Within DFT-LDA, AlNiRuZr (F4̄3m, #216) is found to have a cell volume per atom of 14.3 A^3/atom.
Within r2SCAN meta-GGA, Ba2AlSn2F11 (P32) is found to have a cell volume per atom of 16.1 A^3/atom.
Ba₂F₁₂HfZr (C222, #21) (+0.5% equibiaxial strain in (100)) was studied in CHGNet 0.3.0 (machine-learned potential), where its cell volume per atom equals 15.7 A^3/atom.
Within r²SCAN+U, F₅K₃NpO₂ (I4₁/amd, #141) is found to have a cell volume per atom of 17.3 A^3/atom. Measurements on F5K3NpO2 (I41/a) find a volume of 17.12 Å³/atom (diffraction).
Within r²SCAN+SOC, BiBr₆Li₂Na (R3̄, #148) (+2.25% equibiaxial strain in (0001)) is found to have a cell volume per atom of 30.0 A^3/atom.
CaO₈Pu₃Rb₄ (R3̄m, #166) was studied in r²SCAN+U, where its cell volume per atom equals 18.1 A^3/atom.
Within r2SCAN meta-GGA, Mg2Ni (Fddd) is found to have a cell volume per atom of 16.7 A^3/atom. When Mg2Ni (P6222) is measured, the volume is 17.25 Å³/atom (diffraction).
Within r²SCAN+U, Ga₂O₆VZn (C2/c, #15) is found to have a cell volume per atom of 11.4 A^3/atom.
SSe₂TeZn₄ (P3m1, #156) was studied in r2SCAN meta-GGA, where its cell volume per atom equals 23.3 A^3/atom.
Within r2SCAN meta-GGA, Y3Mg3IrPtCu (P-6) is found to have a cell volume per atom of 20.9 A^3/atom.
In2Ge2O7 (C2/m) (at 9 GPa) was studied in r2SCAN meta-GGA, where its cell volume per atom equals 12.3 A^3/atom. As measured, In2Ge2O7 (C2/m) at ambient pressure has a volume of 12.73 Å³/atom (300 K, diffraction).
Within r2SCAN meta-GGA, RbTiF5 (Imma) is found to have a cell volume per atom of 17.4 A^3/atom.
Pd2Si (P-62m) was studied in r2SCAN meta-GGA, where its cell volume per atom equals 14.1 A^3/atom. Measurements on it find a volume of 13.94 Å³/atom (diffraction).
PdAg2Se (Cmcm) (-0.75% biaxial strain in the (001) plane) was studied in PET-OMAD-S (machine-learned potential), where its cell volume per atom equals 17.6 A^3/atom.
Ca₂Li₂N (R3̄m, #166) was studied in r²SCAN+rVV10, where its cell volume per atom equals 24.0 A^3/atom.
Within GGA-PBEsol, AlFeMn (P4/nmm, #129) is found to have a cell volume per atom of 11.4 A^3/atom.
Within r2SCAN meta-GGA, InMgSr (Pnma, #62) (spin polarization neglected) is found to have a cell volume per atom of 30.5 A^3/atom.
Within LAK, Al₂C₂Sr (P3̄m1, #164) (+0.5% equibiaxial strain in (0001)) is found to have a cell volume per atom of 14.4 A^3/atom.
Within PET-OMat-S (machine-learned potential), MnTa₂V₂W (P4mm, #99) is found to have a cell volume per atom of 15.0 A^3/atom.
AuBr₄Cl₂CuRb₂ (I4/mmm, #139) (at 0.5 gigapascals) was studied in HSE06 hybrid DFT, where its cell volume per atom equals 30.7 A^3/atom.
Ti2PtSe6 (C2/m) was studied in vdW-DF-C09, where its cell volume per atom equals 22.0 A^3/atom.
Within PET-OMAD-S (machine-learned potential), Au₆Ba₃Sr (Amm2, #38) is found to have a cell volume per atom of 28.7 A^3/atom.
Within r²SCAN+rVV10, CdH2I2 (I4/mcm) is found to have a cell volume per atom of 27.1 A^3/atom.
Within HSE06 hybrid DFT, gamma-CuTi (P4/nmm, #129) (+3% equibiaxial strain in (110)) is found to have a cell volume per atom of 14.8 A^3/atom. As measured, unstrained CuTi (P4/nmm) has a volume of 14.22 Å³/atom (diffraction).